| formula | symmetry | case | method | remark | result | experiment |
|---|---|---|---|---|---|---|
| calcite-type SrCO3 | R-3c | - | HSE06 hybrid DFT | - | volume per atom 14.6 Å³ per atom | SrCO3 (Pnma): volume 12.84 Å³/atom (diffraction) |
| Co₇Pd₄Ni₃ | P3m1, No. 156 | - | DFT (PBEsol) | - | density of states within about 0.4 eV of the Fermi energy 1.153 states/eV per atom; DOS spin polarization near EF -56.93 %; maximum local spin moment 1.841 Bohr magnetons | - |
| CsLiCdBr4 | P21/m | - | r2SCAN+rVV10 | - | electron density-of-states effective mass 0.45 m0; effective conduction band density of states (300 K) 7.6e+18 cm⁻³; spacing of the two lowest CBs 0.82 eV; hole effective mass 1.4 m0; hole density-of-states effective mass 2.9 m0; NV (300 K) 1.2e+20 cm⁻³ | - |
| Sr2ZnPdO5 | Cmc21 | O vacancy, site 4a at 0 0.36 0.68 | HSE06 hybrid DFT | further charges may be stable | charge-state transition level (+1/0) referenced to the VBM 0.92 eV; charge-state transition level (+1/0) under the CBM 1.00 eV | - |
| KNbO3 | P4mm | +1% uniaxial strain along [001] | HSE06 hybrid DFT | - | lowest ω_opt(Γ) (< 0 if imaginary) -95.00 1/cm | - |
| amorphous 33.3In₂O₃·34.7HfO₂·32ZrO₂ | - | - | r2SCAN+rVV10 | a learned potential made the glass; this method failed its lab check; its conductivities tend to be low | kAF (T = 300 K) 0.860 W m⁻¹ K⁻¹; heat diffusivity at 300 K 0.343 mm²/s | - |
| NaCa₃IrO₆ | R3̄c, No. 167 | - | r2SCAN meta-GGA | - | avg. Bader charge (Na) 0.85 e; avg. Bader charge (Ca) 1.59 e; avg. Bader charge (Ir) 1.91 e; avg. Bader charge (O) -1.25 e | - |
| Cr3Ga | Pm-3n | (111) surface, ending in half a plane of Cr over Ga | r2SCAN meta-GGA | - | site-projected magnetic moment of the outermost Cr atoms 3.60 Bohr magnetons | - |